Calculated properties

| formula | space group | system | theory | remark | result | experiment |
|---|---|---|---|---|---|---|
| ordered Cd0.25Hg0.75S0.25Te0.75 | R3m, no. 160 | - | PET-MAD-S 1.6 (machine-learned potential) | - | lowest zone-center optical phonon frequency (negative if imaginary) 20.57 cm^-1 | - |
| melt-quenched amorphous La18.18Hf18.18O63.64 (at.%) | - | fluorine at the oxygen position (F_O), mean across sites | DFT-HSE06 | this method failed its lab check; a learned potential made the glass; only 1 of 6 sites gave a value | effective correlation energy U for charge state 0 -0.49 eV | - |
| Li5Ni3N3 | P-62m | - | DFT-r2SCAN | - | ρλ along the worst axis 213 ×10⁻¹⁶ Ω m² | - |
| As2CuO4 | P42/mbc, no. 135 | - | PBE0 | - | V/N 15.6 A^3/atom | volume 14.69 Å³/atom (diffraction) |
| GeMoO4 | I41md, no. 109 | - | r²SCAN+U | without LO-TO splitting | highest phonon wavenumber at q = 0 (without LO–TO splitting) 800 cm^-1 | - |
| N2NbTi | I41/amd, no. 141 | - | DFT-PBEsol | - | density of states within about 0.2 eV of the Fermi energy 0.439 states/eV per atom | - |
| Ag2AsCuSe4 | I-4, no. 82 | vacancy on the silver sublattice (V_Ag), on the 2a site, fractional coordinates 0, 0, 0 | r²SCAN+rVV10 with HSE06 band edges | - | ε(0/-) − Ev 0.09 eV; Ec − ε(0/-) 0.32 eV | - |
| PtSSi | P213, no. 198 | temperature: 300 | DFT-HSE06 | - | maximum directional lattice thermal conductivity κ_lat at T = 300 K (BTE with HSE06 force constants) 47.23 W/m·K; orientation-averaged phonon thermal conductivity at 300 K excluding phonon-isotope scattering (BTE with the HSE06 hybrid functional) 48.61 W/m·K; τ_4ph⁻¹/τ_tot⁻¹ for heat-carrying phonons at T = 300 K (HSE06, Boltzmann equation) 3.0 %; κ-weighted median phonon MFP (HSE06, BTE, 300 K) 264.5 nm; a-axis lattice thermal conductivity at 300 K (BTE, HSE06) 47.23 W/m·K; bb component of the lattice thermal conductivity tensor at 300 K (BTE with HSE06 force constants) 47.23 W/m·K | - |
| BiCdSb | P1, no. 1 | - | DFT-HSE06 | - | calculated band gap with SOC 0.00 eV | - |
| MnZn16Zr2 | R3m, no. 160 | - | DFT-r2SCAN | - | closest Zn–Zn contact distance 2.47 Å; closest Mn–Zn contact distance 2.62 Å; closest Zr–Zn contact distance 2.95 Å; closest Zr–Mn contact distance 3.00 Å | - |
| Ca3(BO3)2 | R-3c | self-trapped hole | DFT-r2SCAN | - | polaron binding energy 0.70 eV; Et − Ev 2.14 eV; lattice distortion energy 1.44 eV | - |
| Ag3CaGa2 | P6/mmm, no. 191 | (11-21) face | DFT-r2SCAN | - | vacuum work function 3.85 eV | - |